Simulation summary

orthorhombic Cs2Te3 (space group Cmc2_1), I_Te defect, crystallographic site 8b, atomic coordinates (0.25, 0.33, 0.85) | r²SCAN+rVV10 with HSE06 band edges (remark: further charges may be stable) | free-to-bound emission linewidth at 300 K (hole capture in charge state 0) 0.23 eV
monoclinic MgWO4 (magnesium tungstate) (space group C2/c) | r²SCAN | shortest W–O distance 1.78 Å | shortest Mg–O distance 1.99 Å
tetragonal BaYSn2 (space group P4/mmm) | r²SCAN | V_zz(Ba) -3.03 ×10²¹ V/m² | asymmetry parameter η of the Ba EFG tensor 0.00 | Ba NQCC (absolute value) 17.3 MHz | highest NQR transition frequency for Ba 8.65 MHz | V_zz(Y) 7.03 ×10²¹ V/m² | asymmetry parameter η of the Y EFG tensor 0.00
Al–N–O glass (42.9 at.% Al, 14.3 at.% N and 42.9 at.% O), C_Al defect | HSE (remark: this method missed its lab check in oxides; a learned potential made the glass; only 2 of 6 sites gave a value) | standard deviation over sites of the vertical charge transition level above the VBM, charge +1 to 0 0.37 eV
MgPd6Ag2 (space group P42/mnm) | r²SCAN | orbital-resolved DOS at E_F for Pd 4d (eV⁻¹ per Pd atom) 0.82 | orbital-resolved DOS at E_F for Ag 4d (eV⁻¹ per Ag atom) 0.10
Nb6AlGa (space group Amm2) | BEEF-vdW | calculated band gap 0.00 eV
YSc4S4 (space group C2/m) | r²SCAN | orbital-resolved DOS at E_F for Y 4d (eV⁻¹ per Y atom) 0.46 | orbital-resolved DOS at E_F for Sc 3d (eV⁻¹ per Sc atom) 0.97 | orbital-resolved DOS at E_F for S 3p (eV⁻¹ per S atom) 0.059
cubic KPu4Cl12 (space group Im-3) | r²SCAN+rVV10 | shortest Pu–Cl distance 2.75 Å | shortest K–Cl distance 3.53 Å
hexagonal NaTaSeS (space group P6_3mc) | r²SCAN | energy separation ΔE to the next valence band 0.66 eV
monoclinic C6H12 (space group P2_1/c), at 2 GPa | rVV10 | volume 6.6 Å³ per atom [experimental value: C6H12 (P21/c) at ambient pressure: volume = 8.02 Å³/atom (110 K, diffraction)]
cubic Ba2ZnTeO6 (space group Fm-3m) | r²SCAN | specific heat capacity at 300 K 0.372 J/(g K)
monoclinic Cs2(O2)Cl (space group C2/m) | r²SCAN+rVV10 | volume 26.1 Å³ per atom
rhombohedral VS2 (vanadium disulfide) (space group R3m) | r²SCAN + SOC | MAE per unit volume -0.40 MJ/m³ | MCA energy -0.13 meV per magnetic atom
tetragonal BaMg2IrZn (space group P4/mmm) | r²SCAN | calculated SOC-corrected band gap 0.00 eV
α-VTeO4 | r²SCAN+U+rVV10 | bulk modulus B_0 46 GPa
tetragonal ordered CaNi2P0.5As1.5 (space group P-4m2), Se_P defect, 1 out of 4 | DFT-LDA (remark: doubtful: it includes the strain energy of another functional's geometry) | substitution energy 0.38 eV
monoclinic CoSbO4 (space group P2/c) | r²SCAN+U | volume 12.2 Å³ per atom
rhombohedral LiTi(CN2)2 (space group R-3m), double counting: fixed, bands: r2scan, kelvin: 600 | r²SCAN+DMFT at 600 K with a fixed double counting | magnetic-ion contribution to the states at the poorer edge of the DMFT gap (0 if there is no gap or a wide band sets it) 0.00 %
P63mc AlN(10-10) on P2/c ZnWO4(010) | r²SCAN+rVV10 | separation work 2.12 J m-2 | minimum interfacial distance 1.83 Å | interface dipole potential step ΔV 0.474 eV
MgZr4Au5 (space group P4/mmm) | r²SCAN | V_zz(Mg) 0.34 ×10²¹ V/m² | asymmetry parameter η of the Mg EFG tensor 0.00 | Mg NQCC (absolute value) 1.64 MHz | highest NQR transition frequency for Mg 0.492 MHz
orthorhombic CuPtAsS2 (space group Cmc2_1) | HSE06 + SOC | electron effective mass along the lightest direction 0.33 mₑ | maximum electron effective mass m*_e,max over all directions 0.41 mₑ | electron effective mass m_n* (density of states) 0.55 mₑ | effective density of states at the conduction band edge at 300 K 1e+19 per cm³ | hole effective mass 0.48 mₑ | smallest principal hole effective mass 0.27 mₑ
trigonal ordered Cs0.5Rb0.5PbAs (space group P3m1) | r²SCAN shifted to the HSE06 gap + SOC | n(E ⊥ c) at 589 nm 3.79 | c-axis refractive index at 589 nm 2.86
hexagonal CoTe (cobalt(II) telluride) (space group P6_3/mmc) | GGA-PBEsol | volume 16.7 Å³ per atom
monoclinic Cu2Cr3TaS8 (space group Pm) | r²SCAN | magnetic moment 0.00 μ_B/atom
BaSrNbO4 (space group I4mm) | r²SCAN | E_form -3.02 eV/atom
monoclinic ordered Cu2ZnSnSe1.5S0.5Te2 (space group Cm) | HSE (remark: doubtful: it includes the strain energy of another functional's geometry) | ΔE_mix vs. Fmm2 Cu2ZnSnSe2Te2 and Fmm2 Cu2ZnSnS2Te2 0.369 meV/atom
trigonal P2TeO6F2 (space group P-3) | r²SCAN+rVV10 | m* of holes parallel to the (001) plane 4.4 mₑ | effective hole mass along the crystallographic c axis 2.4 mₑ
hexagonal TbAg3(CN)6·3H2O (space group P6_3/mcm) | r²SCAN+rVV10 shifted to the HSE06 gap | n_∞ 1.88 | high-frequency dielectric constant ε_∞ 3.52 | n at 589 nm 1.96 | optical anisotropy Δn in the long-wavelength limit 0.105 | birefringence Δn at 589 nm 0.049 | Abbe no. 12
tetragonal AuAlSe2 (space group P4_2/m) | r²SCAN+rVV10 | 16 component of the elastic stiffness tensor in Voigt notation 1.1 GPa
orthorhombic Ba2MgAgZn2 (space group Ibam) | r²SCAN | volume 30.0 Å³ per atom
monoclinic CuAu2Te4 (space group C2/m) | r²SCAN | reflectance dip wavelength 460 nm | R_min at the reflectivity dip 52 %
tetragonal NbSiAs (space group P4/nmm), free carriers (electrons) | HSE06 + SOC | peak thermoelectric power factor per relaxation time at 300 K 11 ×10¹⁰ W/(m K² s) | peak thermoelectric power factor per relaxation time at 600 K 16 ×10¹⁰ W/(m K² s) | peak thermoelectric power factor per relaxation time at 900 K 16 ×10¹⁰ W/(m K² s)